First-principles data

formula, symmetry, case, theory, result, experiment
LiPtCu6, "P4/mmm, tetragonal", -, DFT-r2SCAN, mean atomic volume 11.9 A^3/atom, -
AlBP2, "R3m, rhombohedral", +1% [11-20] uniaxial strain, PET-OMat-S (machine-learned potential), elastic strain energy 0.714 meV per atom; applied uniaxial stress (σ > 0 for tension) 1.482 GPa, -
CaUF6, Pmma, -, DFT-r2SCAN, volumetric mass density 6.57 g cm⁻³; cohesive energy 5.70 eV atom⁻¹, -
Cs2CoMnF6, "Fm-3m, cubic", -, r2SCAN+rVV10, E_form -2.82 eV atom⁻¹, -
SrCuCrF7, "Imma, orthorhombic", -, DFT-r2SCAN, volumetric mass density 4.03 g cm⁻³; E_hull (compound itself excluded from the hull) 58 meV per atom; cohesive energy 4.55 eV atom⁻¹, -
Zn(OH)Br, "Pna2_1, orthorhombic", -, r2SCAN+rVV10, static dielectric constant ε_0 6.1, -
K2BaO2, R-3m, -, DFT-HSE06, theoretical energy gap 2.74 eV, -
AlN, F-43m, -, GW (G₀W₀@PBE), theoretical energy gap 4.71 eV, "band gap = 5.34 eV (zinc blende, indirect)"
Li, "Im-3m, cubic", at p = 2 GPa, DFT-PBE, mean atomic volume 18.0 A^3/atom, "Li (Im-3m) at ambient pressure: volume = 21.05 Å³/atom (20 K, diffraction)"
NiFeN, "P4/mmm, tetragonal", -, DFT-r2SCAN, volumetric mass density 7.31 g cm⁻³; E_hull (compound itself excluded from the hull) 92 meV per atom; cohesive energy 4.73 eV atom⁻¹; electronic DOS g(E_F) 0.58 per eV per atom, -
Ca5Hf2Ta2N8, P-3m1, -, r2SCAN+rVV10, E_form -1.56 eV atom⁻¹, -
GdIr3B2, "P6/mmm, hexagonal", -, DFT-r2SCAN, volumetric mass density 15.62 g cm⁻³; cohesive energy 7.03 eV atom⁻¹; electronic DOS g(E_F) 0.14 per eV per atom, -